First-principles data

Q: What does r2SCAN+rVV10 give for C14H10N4O4 in P-1, triclinic (at 1.5 GPa)?
A: The calculated minimum direct energy gap is 2.712 eV.

Q: What does HISS give for Hf2S7SeSn2 in P3m1, trigonal?
A: The calculated minimum direct energy gap is 2.341 eV.

Task: estimate the DFT-LDA result for Cd2MgTe4Zn in R3m, rhombohedral.
Answer: calculated minimum direct energy gap 0.856 eV

Task: estimate the HSEsol result for SnSi4C5 in I-4.
Answer: calculated minimum direct energy gap 2.950 eV

Q: What does HSE give for AgCl3 in R-3m, rhombohedral?
A: The calculated minimum direct energy gap is 2.255 eV.

Task: estimate the HSE06@PBE result for Mg3SeTe2 in I-4m2, tetragonal.
Answer: calculated minimum direct energy gap 2.969 eV

Q: What does HSE give for Al6P5As in P-4m2 (+0.8% uniaxial strain along [001])?
A: The calculated minimum direct energy gap is 2.233 eV.

Task: estimate the r2SCAN+rVV10 result for Br3MgPZn2 in Pm, monoclinic.
Answer: calculated minimum direct energy gap 2.342 eV

Q: What does HSEsol give for K3TaSe4 in I-42m?
A: The calculated minimum direct energy gap is 3.339 eV.

Q: What does r2SCAN+D3(BJ) give for C9H4Cl3IO in P-1, triclinic (at 6 GPa)?
A: The calculated minimum direct energy gap is 3.367 eV.

Task: estimate the DD-r2SCANH result for N2OTaY in Fmmm, orthorhombic.
Answer: calculated minimum direct energy gap 1.776 eV
Experiment gives N2OTaY (alloy, Pnma) a band gap of 2.1 eV (diffuse reflectance).

Q: What does GGA-PBEsol give for HRbS in I4mm, tetragonal (on the lattice of CsHS)?
A: The calculated minimum direct energy gap is 2.605 eV.

Task: estimate the HSE result for Cu4La4O4SSe3 in P4mm, tetragonal (+0.8% uniaxial strain along [110]).
Answer: calculated minimum direct energy gap 2.760 eV and m_h* (harmonic average over directions) 0.639 mₑ

Q: What does r²SCAN give for CdMgSSe(010) in Cm, monoclinic (4.2 Å film)?
A: The calculated minimum direct energy gap is 3.166 eV.

Task: estimate the r²SCAN result for Zn5In2O8 in I-4m2.
Answer: calculated minimum direct energy gap 0.638 eV
Experimentally, Zn5In2O8 (R-3m) has an optical gap of 3.12 eV (film, optical absorption).

Task: estimate the PBEsol0 result for wurtz-stannite CdCu2S4Si (+0.75% biaxial strain in the (010) plane).
Answer: calculated minimum direct energy gap 2.923 eV
In the lab, unstrained CdCu2S4Si (orthorhombic, Pmn21) shows a band gap of 2.45 eV.

Q: What does HSE give for MgGa2SiSb4 in I-42m?
A: The calculated minimum direct energy gap is 0.866 eV.

Task: estimate the HSE result for N2Pb2Sr in P-3m1, trigonal (on the lattice of SrCa2N2).
Answer: calculated minimum direct energy gap 0.711 eV

Q: What does HSE give for F14In2SbSc3 in Imm2, orthorhombic?
A: The calculated minimum direct energy gap is 5.116 eV.

Task: estimate the HSE result for Na5BiO5 in C2/m.
Answer: calculated minimum direct energy gap 2.607 eV

Task: estimate the evGW0@r2SCAN result for Al4As3B2N2P in P1, triclinic.
Answer: calculated minimum direct energy gap 1.126 eV and median optical excitation energy 5.979 eV

Q: What does GGA-PBEsol give for LaScO3 in P3m1 (on the lattice of LaYO3)?
A: The calculated minimum direct energy gap is 3.521 eV.
Experimentally, unstrained LaScO3 (Pnma) has a band gap of 6.0 eV (onset of optical conductivity).

Task: estimate the HSE result for Al3As4GaIn2P2 in Cm, monoclinic (at 4 GPa).
Answer: calculated minimum direct energy gap 1.561 eV

Q: What does HSE give for N2TiZn in I-42d, tetragonal?
A: The calculated minimum direct energy gap is 3.716 eV and the m_h* (harmonic average over directions) is 0.921 mₑ.

Q: What does HSE give for HgMg3Te4 in P-43m, cubic (at 8 GPa)?
A: The calculated minimum direct energy gap is 2.228 eV.

Task: estimate the HSEsol+SOC result for Ag2Br6InSc in R3, rhombohedral.
Answer: calculated minimum direct energy gap 3.183 eV

Task: estimate the CAM-B3LYP result for MgCdBeSnS4 in I-4.
Answer: calculated minimum direct energy gap 4.719 eV

Task: estimate the HSE result for LaLuO6Y2 in P3m1, trigonal (-1% biaxial strain in the (0001) plane).
Answer: calculated minimum direct energy gap 5.838 eV, strain energy per atom 2.506 meV/atom and average of the two in-plane principal stresses (tension taken as positive) -2.898 GPa

Task: estimate the vdW-DF2 result for Cd2Cl7Tl3 in I4/mmm, tetragonal.
Answer: calculated minimum direct energy gap 2.486 eV

Task: estimate the r²SCAN result for Pb4SnSTe4 in I4/mmm (-1.6% uniaxial strain along [001]).
Answer: calculated minimum direct energy gap 0.525 eV

Task: estimate the GW (G0W0@HSE06) result for Ag2Cl6NaSc in R3, rhombohedral (at 6 GPa).
Answer: calculated minimum direct energy gap 5.919 eV

Q: What does DD-PBE0 give for NaAlS2 in R3m?
A: The calculated minimum direct energy gap is 4.333 eV.